Task: estimate the PBEsol, Reuss's bound at 300 K result for NaCu4P2 (space group No. 136).
Answer: Reuss bulk modulus at 300 K by PBEsol 106.7 GPa

Task: estimate the DFT (PBEsol) result for LiBiSe2 (space group No. 166).
Answer: formation energy -0.73 eV/atom

Task: estimate the DFT (PBEsol) result for NbRuN (space group No. 129).
Answer: elastic constant C33 451.4 GPa, elastic constant C44 141.0 GPa, Drude plasma energy (mean over directions) 5.445 eV, Drude plasma energy (in the basal plane) 6.460 eV, Drude plasma energy (along c) 2.344 eV and resistivity times mean free path, ρλ (mean over directions) 8.132 10⁻¹⁶ Ω m²

Task: estimate the an independent-particle absorption spectrum (r²SCAN, shifted to HSE06's gap) result for NbOF2 (space group No. 5) (gap: HSE06, wavelength: 589, thickness: 500).
Answer: theoretical height of the onset of absorption above the band gap 0.09 eV, refractive index at 589 nm 2.17 and birefringence at 589 nm 0.891

Task: estimate the r²SCAN+rVV10 result for a sheet of NiClI (space group R3m) (2 layers) (remark: doubtful: so small a gap may close between the k-points).
Answer: theoretical band gap 0.05 eV

Q: What does PET-OMat-S (machine-learned potential) give for ordered Sc0.5In0.5N (space group No. 123) (at p = 3 GPa)?
A: The mean lattice thermal conductivity at 300 K is 15.09 W/(m K), the lattice thermal conductivity across the c axis at 300 K is 16.46 W/(m K), the lattice thermal conductivity along the c axis at 300 K is 12.36 W/(m K) and the mean lattice thermal conductivity at 300 K with a single isotope of each element is 15.11 W/(m K).

Q: What does r²SCAN, from the optical spectrum give for L21 Au2ZrIn?
A: The plasma energy of the free electrons is 5.30 eV.

Q: What does DFT (LDA) give for a sheet of GeBiSbTe4 (space group R3m) (2 layers)?
A: The theoretical band gap is 0.47 eV.
As measured, bulk GeBiSbTe4 (trigonal, R-3m) has a band gap of 0.2 eV.

Q: What does DFT (PBE) give for Mg2In2Te5 (space group No. 4)?
A: The volume is 36.4 Å³/atom.

Q: What does r²SCAN+rVV10 give for NaH2P3O6F6 (space group C2/c)?
A: The volume is 13.3 Å³/atom.

Task: estimate the r²SCAN+U result for FeReF7 (space group No. 1).
Answer: density 4.73 g/cm³

Q: What does DFT (r2SCAN) give for InOCl (space group No. 59)?
A: The density is 4.53 g/cm³, the energy above competing phases is -11 meV/atom and the cohesive energy is 3.84 eV/atom.
Experimentally, InOCl (Pmmn) has a density of 4.64 g/cm³.

Task: estimate the DFT (r2SCAN) result for Li2LuPd (space group No. 216).
Answer: net magnetic moment 0.00 μB/atom

Task: estimate the PBEsol on HSE06 bands with spin–orbit coupling result for ordered In0.5Al0.5P (space group No. 156) ((0001) biaxial strain, ε = +1.6%).
Answer: electron mobility at 300 K (mean over directions) 247.0 cm²/(V s), electron mobility at 300 K (in the strained plane, on average) 329.8 cm²/(V s), electron mobility at 300 K (normal to the strained plane) 81.45 cm²/(V s), hole mobility at 300 K (mean over directions) 125.7 cm²/(V s), hole mobility at 300 K (in the strained plane, on average) 151.3 cm²/(V s) and hole mobility at 300 K (normal to the strained plane) 74.61 cm²/(V s)
Experimentally, In0.5Al0.5P (alloy, F-43m) has an electron mobility of 400 cm²/(V s) (1e+17 carriers per cm³, 300 K, n-type, Se-doped).

Task: estimate the DFT (PBE) result for HfWOs (space group Cmmm).
Answer: density 18.08 g/cm³, energy above competing phases 61 meV/atom, cohesive energy 8.12 eV/atom and states at Fermi level 0.29 per eV per atom

Q: What does DFT (PBEsol) give for WHfSi (space group No. 107)?
A: The theoretical band gap is 0.00 eV.

Q: What does r²SCAN+rVV10 give for NaNbTe2 (space group No. 194)?
A: The theoretical Kane energy of the transition across the least direct gap is 1.85 eV.

Task: estimate the DFT (r2SCAN) result for AlB3O6 (space group No. 44).
Answer: density 1.81 g/cm³, energy above competing phases 128 meV/atom and cohesive energy 6.55 eV/atom

Task: estimate the DFT (PBEsol) result for ordered Cd0.5Zn0.5Se (space group No. 115) (at p = 4 GPa).
Answer: volume 23.7 Å³/atom

Q: What does DFT (r2SCAN) give for CsNi3HgSe2 (space group R-3m)?
A: The formation energy is -0.44 eV/atom.

Q: What does at 0 K, r²SCAN give for Li2Ga2Te3S (space group C2)?
A: The largest clamped Pockels coefficient r is 5.24 pm/V, the largest clamped n³r is 83.1 pm/V and the clamped n³r over the permittivity along the field in the best direction is 9.03 pm/V.

Task: estimate the DFT (r2SCAN) result for ReF4 (space group No. 2).
Answer: theoretical least direct gap 0.66 eV

Q: What does r²SCAN+rVV10 give for Zr3CdC (space group No. 63)?
A: The share of sunlight that a flat surface absorbs is 49 %, the plasmonic quality −ε1/ε2 at 633 nm is 0.07 and the reflectance at 633 nm is 54 %.

Task: estimate the PET-OMat-S (machine-learned potential) result for TaSiC2 (space group No. 187).
Answer: formation energy 0.29 eV/atom

Q: What does PET-MAD-S 1.6 (machine-learned potential) give for ordered Hf0.25Ti0.75Si (space group No. 6)?
A: The volume is 15.4 Å³/atom.

Task: estimate the DFT (PBEsol) result for PbSb2O6 (space group P-31m) (-1% biaxial strain in the (0001) plane).
Answer: theoretical band gap 2.03 eV
In the lab, PbSb2O6 (P-31m) shows an optical gap of 3.54 eV (taking the edge as indirect, at an unstated temperature, by diffuse reflectance, on a powder).

Q: What does optB88-vdW give for AgBiS2 (space group No. 166) (in the KBiS2 lattice)?
A: The theoretical smallest direct gap is 1.239 eV.

Task: estimate the r²SCAN+D4, averaged at 300 K result for HfPI (space group Pmmn).
Answer: mean hole mass 0.22 mₑ

Task: estimate the DFT (PBEsol) result for LiRuGa2 (space group No. 225).
Answer: formation energy -0.35 eV/atom

Q: What does hybrid DFT (HSE06) give for Sr2CoInO5 (space group Ima2)?
A: The theoretical band gap is 0.00 eV.

Q: What does DFT (PBEsol) give for AlBNP (space group No. 156) (uniaxially strained by -1.5% along [1-100])?
A: The shear modulus (Hill average) is 115.7 GPa, the Young's modulus (Hill average) is 285.3 GPa, the energy relative to the unstrained cell is 2.806 meV/atom, the uniaxial stress, positive in tension is -5.192 GPa and the Poisson's ratio (Hill average) is 0.233.

Task: estimate the DFT (r2SCAN) result for K3PtH6 (space group No. 166).
Answer: net magnetic moment 0.10 μB/atom